Simulation summary

CsInAs (P4/nmm); r2SCAN+rVV10; magnetic moment per atom 0.00 μB per atom
NaNCO (R3m); r2SCAN meta-GGA; average electron effective mass 0.63 m_e
PtSnS (R3); r2SCAN+rVV10; hole effective mass in the heaviest direction 0.47 m_e; splitting between the top two valence bands at the VBM 0.67 eV; minimum energy separation to the next conduction band for states near the CBM 0.01 eV; closest approach in energy of the top valence band to the next lower band around the VBM 0.31 eV; highest conduction- or valence-band effective mass m* in any direction 0.98 m_e
Ba2AuBi (Fm-3m); r2SCAN meta-GGA; magnetic moment per atom 0.00 μB per atom
WTe2 (Pmn21), sheet, 3 layers; PBE+D3(BJ); cleaving energy 0.59 J m⁻²
elpasolite Rb2NaAlF6; an optimally tuned hybrid with spin-orbit coupling; calculated Eg 13.08 eV
NeArAs4O6 (P6/mmm); HSE06 hybrid DFT; calculated direct band gap 4.66 eV
RaCa2Cl6 (P-31m); r2SCAN+rVV10; calculated Eg 6.08 eV
AlB2-type ZrB2 (P6/mmm); GGA-PBE (remark: without LO-TO splitting); maximum zone-center phonon frequency (no LO-TO splitting) 760 cm^-1
UHg2Zn2 (I4/mmm); GGA-PBE; magnetic moment per atom 0.00 μB per atom
PbCo(SeO3)2 (P21); r2SCAN+U; maximum on-site magnetic moment 2.61 μ_B; magnetization 0.00 T; min(E_non-FM) − EFM -9.7 meV per magnetic atom
Li4ZnO3 (C2); the Bethe-Salpeter equation (on r2SCAN's bands); BSE binding energy of the lowest singlet exciton 0.771 eV; first bright exciton energy above S1 0.000 meV; first bright exciton's total oscillator strength 1.37 per nm³; polarization-maximized oscillator strength of the lowest bright excitonic transition 4.1 per nm³; energy of the lowest singlet exciton relative to the lowest triplet 188.0 meV
YbCu2O2 (I41/amd); r2SCAN meta-GGA; magnetic moment per atom 0.00 μB per atom
LiEuMgF5 (Amm2); r2SCAN meta-GGA (remark: the magnetic order is undecided); magnetic moment per atom 0.88 μB per atom
ThRuSb (P-62m); r2SCAN meta-GGA; formation energy from the elements -0.78 eV per atom
fcc Al; MS2; density of states within about 0.2 eV of the Fermi energy 0.384 states/eV per atom; mean Fermi speed 15.12 10⁵ m/s
TiRhGa (P63/mmc); r2SCAN meta-GGA; magnetic moment per atom 0.03 μB per atom
MoPdSi2 (P4/mmm); r2SCAN+SOC; ΘD (elastic) 251.3 K
BiAl2Te2 (P-3m1), temperature: 300; Boltzmann equation in PET-MAD (on a structure that the potential relaxed and DFT didn't); average phonon thermal conductivity at 300 K from Boltzmann transport with an ML potential 7.60 W/m-K; MLIP-BTE lattice thermal conductivity κL in the best-conducting direction at 300 K 11.30 W/m-K; lattice thermal conductivity along the least conductive direction at 300 K (BTE, machine-learned potential) 0.20 W/m-K; ratio of maximum to minimum directional lattice thermal conductivity at 300 K from the Boltzmann transport equation with a machine learning interatomic potential 61.89; mean phonon thermal conductivity κph at 300 K for isotopically pure material (Boltzmann transport, machine-learned force field) 8.20 W/m-K; mean frequency-normalised phonon linewidth at 300 K from MLIP-based Boltzmann transport 0.8 %
ordered Ge0.5Si0.5C (P-4m2), +2% biaxial strain in the (100) plane; GFN1-xTB (tight binding); cell volume per atom 12.1 Å³ per atom
rock-salt RbI (Fm-3m); r2SCAN+rVV10; cell volume per atom 49.0 Å³ per atom; vs measured: volume 49.47 Å³/atom (diffraction)
PtP2H2 (Pbca); r2SCAN+rVV10; magnetic moment per atom 0.00 μB per atom
CaLuMnGe2 (Cmcm); r2SCAN meta-GGA; calculated Eg 0.00 eV
CN2S2Cl2 (Fmm2); r2SCAN+D4; crystal density 1.92 g/cm^3; energy relative to competing phases 273 meV/atom